marcasite-type FeSe2, biaxially strained by -2.4% in the (100) plane / HSE06 hybrid DFT / calculated band gap: 1.4 eV; vs expt.: unstrained FeSe2 (orthorhombic, Pnnm): band gap = 1.0 eV
A15 SbV3 / LAK / average volume per atom: 15 Å³/atom; vs expt.: volume = 15.07 Å³/atom (diffraction)
AlInMgO4 in R3m / PET-OMat-S (machine-learned potential) / elastic stiffness constant C44: 70.33 GPa / Hill-averaged Poisson ratio: 0.309 / isotropic aggregate V_P: 7.177 km/s / shear sound speed (polycrystalline): 3.770 km/s / elastic-constant Debye temperature T_D: 555.6 K
AuThN in P4/nmm / the learned potential PET-MAD, at its own relaxed structure and not DFT's / equilibrium volume predicted by a machine-learned interatomic potential: 20.86 Å³/atom / E_f (MLIP energies, MLIP-relaxed geometries): -1.411 eV/atom / energy relative to competing phases from a machine-learning potential at its own optimized geometries: 2 meV atom⁻¹
O6Pb2SbSc in R3, temperature: 300, carriers: holes, doping: 19 / r2SCAN meta-GGA / fraction of hole scattering due to polar phonons in the pure crystal at room temperature: 89 % / hole POP scattering rate at room temperature (undoped crystal): 145.3 per ps / hole deformation potential: 1.6 eV / ε_∞ used in AMSET: 5.4 / low-frequency dielectric constant used as input to AMSET: 108.0 / effective polar optical phonon energy ħω_po: 45 meV
BF2N3Sr4 in R-3m / r²SCAN+rVV10 / magnetization M: 0.0 μ_B/atom
B1 SbSc, under 3 GPa pressure / PET-OMAD-S (machine-learned potential) / bulk modulus: 83 GPa; vs expt.: SbSc (Fm-3m): bulk modulus = 58 GPa (powder, synchrotron X-ray diffraction under pressure)
Br4Cl2MgZr in C2 / r²SCAN+rVV10 / average volume per atom: 29 Å³/atom
Zr4C3O in Pm-3m / r2SCAN meta-GGA / formation energy from the elements: -1.5 eV/atom
Cu2HfN2 in P-3m1 / HSE06 hybrid DFT / magnetization M: 0.0 μ_B/atom
Br2O2W in Cc / derived from perturbation theory for the dielectric response (r²SCAN) / maximum refractive index n over all polarization directions: 2.35 / largest principal Born effective charge of W: 9.09 e
Ca13Mg8O42Te7 in R3 / r2SCAN meta-GGA / ε(0): 20
Be11Pd2 in R3m / r2SCAN meta-GGA / magnetization M: 0.0 μ_B/atom
LiPSr in P4/nmm / an independent-particle absorption spectrum (r²SCAN+rVV10, shifted to HSE06's gap) / theoretical maximum solar cell efficiency for a film 100 nm thick: 20.7 % / birefringence (λ = 589 nm): 0.094 / index of refraction at 589 nm: 2.92 / calculated absorption onset relative to the band gap: 0.00 eV
N3RbZr2 in P-3m1 / r2SCAN meta-GGA / magnetization M: 0.0 μ_B/atom
Al2MgO4 in Imma / r2SCAN meta-GGA / bulk modulus: 211 GPa; vs expt.: Al2MgO4 (Fd-3m): bulk modulus = 197 GPa (polycrystal, 294 K, impulse excitation)